Calculated properties

iron(II) bromide (Pbcn)
functional: r2SCAN+U+rVV10
magnetic moment: 0.0 μB/atom
experiment: FeBr2 (P-3m1): saturation moment per atom 1.416 μB (in a saturating field, 4.2 K, magnetization above the metamagnetic transition at 3.15 T)

trinickel tetrasulfide (Fd-3m)
functional: DFT-r2SCAN
magnetic moment: 0.0 μB/atom

Rb3La2PuO6 (C2/m)
functional: DFT-r2SCAN
magnetic moment: 0.0 μB/atom

VNi7 (Fm-3m)
functional: HISS
magnetic moment: 1.1 μB/atom

CaNiRhGe2 (I-4m2)
functional: DFT-r2SCAN
magnetic moment: 0.1 μB/atom

ScInGaTiO6 (R3)
functional: DFT-PBEsol
magnetic moment: 0.1 μB/atom

Cr3Rh7 (C2/m)
functional: DFT-r2SCAN
magnetic moment: 0.0 μB/atom

Th2BeSi (Amm2)
functional: DFT-r2SCAN
remark: the magnetic order is undecided
magnetic moment: 0.1 μB/atom

Cr2GeC (R-3m)
functional: DFT-r2SCAN
magnetic moment: 0.0 μB/atom

K2Co2PdO6 (C2/m)
functional: r2SCAN+U
magnetic moment: 0.0 μB/atom

RhPd6Pt12 (R-3)
functional: DFT-r2SCAN
magnetic moment: 0.4 μB/atom

In2MnZnF6 (Fm-3m), -3% uniaxial strain along [110], other dimensions held
functional: DFT-HSE06
magnetic moment: 0.5 μB/atom

BaVF6 (R-3m)
functional: PBEsol+SOC
magnetic moment: 0.1 μB/atom

Zr8Re (R-3)
functional: DFT-r2SCAN
magnetic moment: 0.0 μB/atom

α-Sr2VO4 (I4/mmm)
functional: r2SCAN+SOC
magnetic moment: 0.1 μB/atom

CaNi2O4 (P2_1/m)
functional: DFT-r2SCAN
magnetic moment: 0.0 μB/atom

Rb4Ce3NpTe8 (R-3m)
functional: r2SCAN+rVV10
magnetic moment: 0.4 μB/atom

La2MnZnAs2O2 (P-4m2)
functional: TM
magnetic moment: 0.0 μB/atom

Fe3O2F4 (P1)
functional: r2SCAN+U
magnetic moment: 0.1 μB/atom

KCuF5 (Immm)
functional: DFT-r2SCAN
magnetic moment: 0.0 μB/atom

Hg3As4O12Cl2 (R-3)
functional: r2SCAN+rVV10
magnetic moment: 0.0 μB/atom

CuMg(SO4)2 (P21/c)
functional: r2SCAN+U
magnetic moment: 0.0 μB/atom

Pb2(BO3)Br (P321)
functional: DFT-HSE06
magnetic moment: 0.0 μB/atom

PdCo3Ni3 (R3m)
functional: DFT-r2SCAN
magnetic moment: 1.2 μB/atom